Computed values

1. F2H2OV2 [C2/c], +3.6% shear, axes [010] and [001]: r²SCAN largest spin moment on one atom 1.563 μB, energy relative to the unstrained cell 3.003 meV/atom, shear stress 2.447 GPa
2. Cl3KMn [Pm-3m], under 4 GPa pressure: DD-r²SCANH largest spin moment on one atom 4.525 μB; vs lab value: Cl3KMn (β, Pnma) at ambient pressure: ordered moment = 3.78 μB (for Mn, spiral magnetic structure)
3. MgO8Ta2Zr [P2], F(O) center (site 2 of 4), 1/16 substitution: HSE (remark: doubtful: differences from other cells or methods may come from unequal k-meshes, smearings or other settings) largest spin moment on one atom 0.318 μB
4. YIr2O6 [P-31m], (11-20) surface, 5.2 Å film: r²SCAN (remark: not the ground state) largest spin moment on one atom 0.649 μB
5. AlB2-type MnB2 [P6/mmm], +3.38% shear strain between [1-100] and [0001]: HISS (remark: doubtful: the result may have an error that comes from the set-up or the analysis) largest spin moment on one atom 3.633 μB; vs lab value: unstrained MnB2 (P6/mmm): ordered moment = 2.6 μB (for Mn, by neutron diffraction)
6. BaOsF6 [R-3m], at 2.5 GPa: DFT-LDA largest spin moment on one atom 1.530 μB
7. Ca2CrO6Ta [C2/m]: GGA-PBEsol largest spin moment on one atom 2.564 μB
8. Cl5Cs2FIr(100) [I4mm], slab thickness = 14.2 Å: r²SCAN largest spin moment on one atom 0.567 μB
9. Al4CdCoO8 [F-43m], with the lattice vectors of CoCuAl4O8: r²SCAN largest spin moment on one atom 2.522 μB
10. Sc3MoO6 [R-3]: GGA-PBEsol largest spin moment on one atom 1.744 μB
11. Y3MoO6 [R-3]: GGA-PBEsol largest spin moment on one atom 1.861 μB
12. CrF2Sn2Te2 [P-4m2]: HSE (remark: not the ground state) largest spin moment on one atom 3.885 μB